Calculated properties

Mg2AgGa2 (space group P4/mbm)
functional: r2SCAN meta-GGA
mean Mg Bader volume: 7.0 Å3
mean Ag Bader volume: 26.2 Å3
mean Ga Bader volume: 26.8 Å3

Al5PdTi4 (space group P4/mmm, No. 123)
functional: r2SCAN meta-GGA
NN Pd–Al separation: 2.64 angstrom
NN Ti–Al separation: 2.81 angstrom
nearest-neighbour Al–Al distance: 2.85 angstrom

CoGaB2O6 (space group R-3, No. 148)
functional: r2SCAN+U
root-mean-square displacement of Co along one axis at 0 K: 0.032 angstrom
root-mean-square displacement of Ga along one axis at 0 K: 0.035 angstrom
root-mean-square displacement of B along one axis at 0 K: 0.049 angstrom
root-mean-square displacement of O along one axis at 0 K: 0.049 angstrom

YCuTeS (space group P21/c)
functional: r2SCAN meta-GGA
energy above hull (E_hull): 35 meV per atom
cohesive energy per atom: 4.66 eV per atom
mass density: 5.96 g/cm3
formation energy E_f calculated with spin–orbit coupling (SOC): -1.345 eV per atom

Ag2Co3F8 (space group C2/m)
functional: r2SCAN+U
electron effective mass at 14° from [101]: 0.51 mₑ
electron effective mass perpendicular to that direction: 0.58 mₑ

ZrNi5Pt6 (space group Cmmm)
functional: r2SCAN meta-GGA
formation enthalpy: -0.38 eV per atom

AlZn3 (space group Cmmm, No. 65)
functional: DFT (PBEsol)
lowest zone-centre optic mode frequency (negative when imaginary): 85.94 1/cm
electron-phonon coupling strength λ: 0.486
electron MFP at room temperature: 13.90 nm

YSiHBrF3 (space group P2/m)
functional: HSE06 hybrid DFT
calculated band-gap energy: 3.28 eV

InAu (space group Cmcm, No. 63)
functional: r2SCAN meta-GGA
Fermi-level DOS projected onto Au 5d orbitals (per eV per Au atom): 0.064
Fermi-level DOS projected onto In 5s orbitals (per eV per In atom): 0.11
Fermi-level DOS projected onto In 5p orbitals (per eV per In atom): 0.29

Co2Np (space group Fd-3m, No. 227), under biaxial strain of +2.25% in the (001) plane
functional: MS-PBEl
magnetic moment: 0.63 Bohr magnetons per atom

GaInZrMg (space group Pmmm, No. 47)
functional: r2SCAN meta-GGA
number of electrons in occupied 4s states per Ga atom: 1.2
DOS-weighted average of E − EF over occupied Ga 4s states: -6.72 eV
number of electrons in occupied 4p states per Ga atom: 2.5
DOS-weighted average of E − EF over occupied Ga 4p states: -3.09 eV

Ni2MnMg3 (space group Fd-3m, No. 227)
functional: r2SCAN meta-GGA
calculated band-gap energy: 0.00 eV

Nb3InBa4O12 (space group Im-3m, No. 229)
functional: r2SCAN meta-GGA
imaginary part of the interband dielectric function at 3 eV: 0.33
imaginary part of the interband dielectric function at 5 eV: 4.6

ZrTl3Br7 (space group Cm, No. 8)
functional: r2SCAN+rVV10
energy above hull (E_hull): 65 meV per atom
cohesive energy per atom: 3.35 eV per atom
mass density: 5.37 g/cm3
formation energy E_f calculated with spin–orbit coupling (SOC): -1.176 eV per atom

Pb3Zr2TiO9 (space group P3m1)
functional: r2SCAN meta-GGA
remark: signs depend on the cell's orientation
piezoelectric stress coefficient e15: -7.65 C/m²
piezoelectric stress coefficient e22: -2.71 C/m²
piezoelectric stress coefficient e31: -1.92 C/m²
piezoelectric stress coefficient e33: -2.39 C/m²

HoNiSb (space group F-43m)
functional: vdW-DF2
remark: 4f levels left out
calculated band-gap energy: 0.25 eV
expt.: band gap = 0.15 eV (thermal activation gap)

wurtzite BeS (space group P63mc)
functional: HSE06 hybrid DFT
calculated band-gap energy: 4.66 eV
expt.: BeS (F-43m): band gap = 5.5 eV

scandium trialuminide (space group R-3m, No. 166)
functional: MS-B86bl
calculated band-gap energy: 0.00 eV

Ta2Zr4SiC4 (space group C2/m, No. 12), pressurized to 4 GPa
functional: DFT (PBEsol)
density of states within about 0.4 eV of the Fermi energy: 0.330 states/eV per atom

Ni3As (space group I-4, No. 82)
functional: r2SCAN meta-GGA
R at λ = 450 nm: 46 %
R at λ = 550 nm: 53 %
R at λ = 633 nm: 57 %
R at λ = 650 nm: 57 %

orthorhombic silicon phosphide
functional: r2SCAN + SOC
intrinsic S at 900 K: -479 μV/K

Pt6TiSc (space group P4/mmm, No. 123)
functional: r2SCAN meta-GGA
formation enthalpy: -1.04 eV per atom

MgBaBr4 (space group I41/a, No. 88)
functional: r2SCAN+rVV10
ΔE(VB1–VB2): 0.00 eV

Co2MgLaGe2 (space group P4mm, No. 99)
functional: r2SCAN meta-GGA
interband ε2 averaged over 800–2500 nm: 22